| formula | space group | case | functional | result | lab value |
|---|---|---|---|---|---|
| LaSeO3F | P21/m | - | DFT-PBEsol | computed min. direct gap 4.227 eV | - |
| rock-salt CaS | Fm-3m | - | B3LYP | computed band-gap energy 3.9 eV | band gap 4.41 eV |
| Y4SnSb2 | I-42d | - | r²SCAN+rVV10 | N(E_F) including spin-orbit coupling 0.48 per eV per atom | - |
| 1:2 ordered perovskite Ba₃MgNb₂O₉ | - | - | DFT-r2SCAN | hole polaron binding energy (Fröhlich model) 272 meV; large-polaron binding energy for electrons 188 meV | - |
| Sr₃(BO₃)₂ | R3̄c | - | DFT-r2SCAN | mass density 4.26 g cm⁻³; decomposition energy (negative if stable) -80 meV per atom; cohesion energy 6.26 eV per atom | - |
| SrSn₄ | Cmcm | - | DFT-r2SCAN | Sr 4d projected DOS at the Fermi level (states/eV per Sr atom) 0.32; Sn 5s projected DOS at the Fermi level (states/eV per Sn atom) 0.074; Sn 5p projected DOS at the Fermi level (states/eV per Sn atom) 0.40 | - |
| B₃N₂P | I4̄m2 | - | DFT-r2SCAN | lowest optical phonon frequency at Γ (imaginary shown as negative) 367.5 cm^-1 | - |
| LaAg2Al4Si | P4/nmm | - | DFT-r2SCAN | La 5d projected DOS at the Fermi level (states/eV per La atom) 0.32; La 4f projected DOS at the Fermi level (states/eV per La atom) 0.11; Ag 4d projected DOS at the Fermi level (states/eV per Ag atom) 0.038; Al 3p projected DOS at the Fermi level (states/eV per Al atom) 0.17; Si 3p projected DOS at the Fermi level (states/eV per Si atom) 0.19 | - |
| FePt₂O₆ | P3̄1m | - | DFT-r2SCAN | ⟨V_Bader⟩(Fe) 8.1 Å3; ⟨V_Bader⟩(Pt) 11.8 Å3; ⟨V_Bader⟩(O) 10.7 Å3 | - |
| C₁₂H₁₄Cl₄N₂O₂U | P1̄ | - | r²SCAN+rVV10 | n(Cl 3p) per atom summed over filled states 5.5; normalized first moment of the occupied Cl 3p projected density of states about the VBM -0.94 eV | - |
| hexagonal perovskite Ba₃TmRu₂O₉ | - | - | DFT-r2SCAN | bulk modulus 135 GPa | - |
| La₃RhSn₅ | P6̄2m | - | DFT-r2SCAN | absorption cross section per particle volume (C_abs/V) for a small sphere immersed in water, 400 to 700 nm 13 μm²/μm³; absorption cross section per particle volume (C_abs/V) for a small sphere immersed in water, 700 to 1350 nm 5.6 μm²/μm³ | - |
| BaAl(BO₃)F₂ | P6̄2c | substitutional La impurity at the Ba site (La_Ba) | DFT-HSE06 | transition level (+1/-1) above E_v 7.14 eV; transition level (+1/-1) below E_c 1.16 eV; transition level (-1/-3) above E_v 7.86 eV; transition level (-1/-3) below E_c 0.44 eV | - |
| TiRhAl₂ | P4mm | - | DFT-r2SCAN | ΔH_f -0.6 eV per atom | - |
| BiGaO₃ | R3c | p-type conduction | HSE06 + spin-orbit coupling | thermopower S with 1e+18 carriers/cm³ at 300 K 728 uV/K; thermopower S with 1e+19 carriers/cm³ at 300 K 530 uV/K; thermopower S with 1e+20 carriers/cm³ at 300 K 335 uV/K; thermopower S with 1e+21 carriers/cm³ at 300 K 158 uV/K | - |
| Rh₂HfIn | I4/mmm | - | DFT-r2SCAN | average QTAIM charge of Rh -1.07 e; average QTAIM charge of Hf 1.72 e; average QTAIM charge of In 0.41 e | - |
| Ta₆W | R3̄ | - | DFT-r2SCAN | elastic tensor component C11 322 GPa; elastic tensor component C12 170 GPa; elastic tensor component C13 162 GPa; elastic tensor component C33 314 GPa; elastic tensor component C44 71.5 GPa; elastic tensor component C14 3.9 GPa | - |
| Ag(111) on Nb₃B₂(110) | - | - | r²SCAN+rVV10 | work of separation (WoS) 2.87 J/m²; smallest cross-interface atomic separation 2.68 Å; ΔΦ (Ag relative to Nb₃B₂) -0.30 eV | - |
| TiMo₂ | Cmcm | - | DFT-r2SCAN | volume per atom 16 Å³/atom | - |
| Na2Nb2Se3S | P3m1 | - | r²SCAN shifted to the HSE06 gap | real part of the refractive index at 589 nm with the electric field perpendicular to c 4.40; refractive index along the c axis at 589 nm 3.11 | - |
| Y2RhPt3Ga4 | P-4m2 | - | DFT-r2SCAN | volume per atom 18 Å³/atom | - |
| TlAgO₂ (101̄1) | R3̄m | a half-occupied layer of Ag termination above O | DFT-r2SCAN | Ag surface-atom displacement along the outward normal, referenced to the slab center -1.25 Å | - |
| Ti₂CrNiRh₂Al₂ | P4̄m2 | - | DFT-r2SCAN | principal component of the electric field gradient at the titanium site -0.22 ×10²¹ V/m²; (V_xx − V_yy)/V_zz at the Ti site 0.27; magnitude of the Ti quadrupole coupling constant 1.34 MHz; highest-frequency Ti NQR line 0.284 MHz; principal component of the electric field gradient at the chromium site 0.38 ×10²¹ V/m²; (V_xx − V_yy)/V_zz at the Cr site 0.00 | - |
| In₈Ga₅Sn | I4̄ | - | DFT-r2SCAN | shortest In–Ga bond length 2.96 Å; shortest In–Sn bond length 3.09 Å | - |
| VPd₅Te | P4/mmm | - | DFT-r2SCAN | magnetic moment per atom 0.0 μ_B/atom | - |
| Ca₂Ni₃CuAs₄ | P4̄m2 | - | DFT-r2SCAN | volume per atom 16 Å³/atom | - |
| Zr₂Zn₃In | Pmm2 | - | DFT-PBEsol | lowest optical phonon frequency at Γ (imaginary shown as negative) 64.98 cm^-1 | - |
| YIr2Si2 | I4/mmm | neutral Si vacancy, Si-rich | DFT-r2SCAN | formation energy before relaxation 3.61 eV; net moment change 0.0 μ_B | - |
| CuHgInTe3 | Cm | - | r²SCAN+rVV10 | mass density 6.70 g cm⁻³; decomposition energy (negative if stable) 4 meV per atom; cohesion energy 2.76 eV per atom; density of states at the Fermi level 0.00 per eV per atom | - |
| ordered Ba₀.₂Sr₀.₈S | Immm | at 600 K | r²SCAN+rVV10 | third-order anharmonic force in classically sampled thermal configurations as a percent of the harmonic force 25; percentage contribution of four-phonon processes to the scattering of heat-carrying phonons 12; percentage of lattice thermal conductivity from wave-like tunnelling 7 | - |
| NaIn₂ClBr₂ | I4/mmm | - | WC | computed band-gap energy 1.7 eV | - |
| alpha-TiAu | - | - | DFT-PBEsol | volume per atom 16 Å³/atom | TiAu (Pm-3m): volume 17.23 Å³/atom (diffraction) |